Computed values

## NaCl-type BiSc
PET-OMAD-S (machine-learned potential) results
average linear thermal expansion coefficient at room temperature: 14.44 10⁻⁶/K
overall Grueneisen parameter (T = 300 K): 1.672
Cp(300 K): 49.04 J/(mol K)
S_298.15: 80.66 J/(mol K)

## TcSrB4 (Pbam)
a learned potential, quasi-harmonic to first order, at constant pressure, on a structure that the potential relaxed and DFT didn't results
MLIP-predicted specific heat at constant pressure at room temperature: 101.4 J/(mol K)

## RbLuS2 (R-3m)
PBEsol results
lowest Γ-point phonon frequency excluding acoustic modes (imaginary reported as negative): 71.95 cm^-1
average linear thermal expansion coefficient at room temperature: 14.24 10⁻⁶/K
CTE perpendicular to c at room temperature: 12.18 10⁻⁶/K
αc at room temperature: 18.36 10⁻⁶/K
overall Grueneisen parameter (T = 300 K): 1.345
Cp(300 K): 95.72 J/(mol K)

## cubic SrRuO3 (Pm-3m), double counting: following, kelvin: 600
PBEsol+DMFT at 600 K results
DMFT magnetic-ion character of the band-edge states (lesser of the two edge values, 0 if there is no gap or a broad band defines it): 0.0 %
electronic heat capacity coefficient by DMFT: 39.0 mJ/(mol K²)
lab value: SrRuO3 (Pnma): Sommerfeld coefficient 33 mJ/(mol K²)

## α-BiLi
PBEsol with the coupling to phonons results
linear specific heat coefficient: 2.37 mJ/(mol K²)
lab value: Sommerfeld coefficient 2.9 mJ/(mol K²) (at a low temperature, from the heat capacity, on a single crystal)

## BiBa4NTe (I4mm), element: Ba
PBEsol, harmonic, at constant volume results
harmonic lattice specific heat at 298 K computed with the PBEsol functional: 168.7 J/(mol K)

## BGaAs2 (P-4m2)
PET-OMAD-S (machine-learned potential) results
lowest Γ-point phonon frequency excluding acoustic modes (imaginary reported as negative): 106.3 cm^-1
average linear thermal expansion coefficient at room temperature: 5.796 10⁻⁶/K
CTE perpendicular to c at room temperature: 4.711 10⁻⁶/K
αc at room temperature: 7.964 10⁻⁶/K
overall Grueneisen parameter (T = 300 K): 0.816
Cp(300 K): 84.76 J/(mol K)

## hexagonal MoP, at 6 GPa
PET-OMAD-S (machine-learned potential) results
lowest Γ-point phonon frequency excluding acoustic modes (imaginary reported as negative): 415.7 cm^-1
average linear thermal expansion coefficient at room temperature: 5.760 10⁻⁶/K
CTE perpendicular to c at room temperature: 7.570 10⁻⁶/K
αc at room temperature: 2.140 10⁻⁶/K
overall Grueneisen parameter (T = 300 K): 1.642
Cp(300 K): 42.00 J/(mol K)

## PtPdBr4 (R-3)
r2SCAN+rVV10, harmonic, at constant volume results
isochoric heat capacity at 298 K from r2SCAN harmonic lattice dynamics: 143.4 J/(mol K)

## Mo3Na2As3 (P-6m2)
a learned potential, quasi-harmonic to first order, at constant pressure, on a structure that the potential relaxed and DFT didn't results
MLIP-predicted specific heat at constant pressure at room temperature: 192.8 J/(mol K)

## CuLi2Si2 (I41/amd)
PBEsol, harmonic results
ratio of upper to lower edge frequency of the lowest phonon band gap (PBEsol, 1 if no gap): 1.06
E_ZPE from PBEsol phonons: 53.7 meV atom⁻¹
vibrational entropy at 298 K (PBEsol): 106.5 J/(mol K)

## CaH2 (Fm-3m)
PET-OMAD-S (machine-learned potential) results
lowest Γ-point phonon frequency excluding acoustic modes (imaginary reported as negative): 724.3 cm^-1
average linear thermal expansion coefficient at room temperature: 16.79 10⁻⁶/K
overall Grueneisen parameter (T = 300 K): 1.384
Cp(300 K): 38.97 J/(mol K)
S_298.15: 35.97 J/(mol K)
lab value: CaH2 (Pnma): heat capacity 41 J/(mol K) (298.15 K), standard entropy 41.4 J/(mol K) (298.15 K, assessed standard value)

## OsZr11Sb4 (I422)
a learned potential, quasi-harmonic to first order, at constant pressure, on a structure that the potential relaxed and DFT didn't results
MLIP-predicted specific heat at constant pressure at room temperature: 387 J/(mol K)

## YAl2C2 (P-3m1), element: Y
PBEsol, harmonic results
ratio of upper to lower edge frequency of the lowest phonon band gap (PBEsol, 1 if no gap): 1.05
E_ZPE from PBEsol phonons: 73.1 meV atom⁻¹
vibrational entropy at 298 K (PBEsol): 78.5 J/(mol K)
Y-projected mean phonon frequency from PBEsol: 175 cm^-1
mean force constant of Y (PBEsol): 173 N/m
one-dimensional root mean square displacement of yttrium atoms at 0 K (PBEsol): 0.0341 Å

## PbAs2O6 (P-31m)
PET-OMAD-S (machine-learned potential) results
lowest Γ-point phonon frequency excluding acoustic modes (imaginary reported as negative): 80.82 cm^-1
average linear thermal expansion coefficient at room temperature: 7.702 10⁻⁶/K
overall Grueneisen parameter (T = 300 K): 1.076
Cp(300 K): 165.96 J/(mol K)
S_298.15: 178.47 J/(mol K)

## Na3PO4 (Pnma)
a learned potential, harmonic, on a structure that the potential relaxed and DFT didn't results
upper-to-lower edge frequency ratio of the lowest phonon band gap (machine-learning potential, 1 if no gap): 1.27
zero-point energy from a machine-learned potential: 75.4 meV atom⁻¹
vibrational contribution to the entropy at T = 298 K (ML potential): 164.0 J/(mol K)
lab value: Na3PO4 (tetragonal, P-421c): standard entropy 173.8 J/(mol K) (298 K)

## Zr2N (P42/mnm)
PBEsol, harmonic, at constant volume results
harmonic lattice specific heat at 298 K computed with the PBEsol functional: 62.4 J/(mol K)

## AlAu4 (P213)
a learned potential, quasi-harmonic to first order, at constant pressure, on a structure that the potential relaxed and DFT didn't results
MLIP-predicted specific heat at constant pressure at room temperature: 124.5 J/(mol K)

## NbAsP (Cm)
PET-OMAD-S (machine-learned potential) results
average linear thermal expansion coefficient at room temperature: 6.630 10⁻⁶/K
overall Grueneisen parameter (T = 300 K): 1.181
Cp(300 K): 68.04 J/(mol K)
S_298.15: 78.30 J/(mol K)

## CuNa2F4 (P21/c)
PET-OMat, by thermodynamic integration results
melting point predicted by a universal machine-learning interatomic potential: 675 K
heat of fusion by a universal potential: 40.6 kJ/mol
ΔV_fus/V from a universal MLIP: 12.5 %

## Ti (P6/mmm)
PET-OMAD-S (machine-learned potential) results
S_298.15: 30.18 J/(mol K)
lab value: Ti (α, P63/mmc): standard entropy 7.24 cal/(mol K) (298 K)

## LuAgCs2Cl6 (Fm-3m)
PBEsol, harmonic results
vibrational entropy at 298 K (PBEsol): 481 J/(mol K)
lowest cell-doubling zone-boundary phonon frequency from PBEsol (imaginary frequencies given as negative): 27 cm^-1
highest Γ-point phonon frequency without LO-TO splitting (PBEsol): 297 cm^-1
PBEsol mean phonon frequency ⟨ω⟩: 106 cm^-1
E_ZPE from PBEsol phonons: 19.8 meV atom⁻¹
ratio of upper to lower edge frequency of the lowest phonon band gap (PBEsol, 1 if no gap): 1.14

## CaB6 (Pm-3m)
PET-OMAD-S (machine-learned potential) results
lowest Γ-point phonon frequency excluding acoustic modes (imaginary reported as negative): 107.9 cm^-1
average linear thermal expansion coefficient at room temperature: 6.020 10⁻⁶/K
overall Grueneisen parameter (T = 300 K): 1.161
Cp(300 K): 98.56 J/(mol K)
S_298.15: 91.07 J/(mol K)
lab value: linear thermal expansion coefficient 6.5 10⁻⁶/K (cubic), standard entropy 18.47 cal/(mol K) (298 K)

## MoCu2Se4 (I-42m)
r2SCAN+rVV10, harmonic, at constant volume results
isochoric heat capacity at 298 K from r2SCAN harmonic lattice dynamics: 163.1 J/(mol K)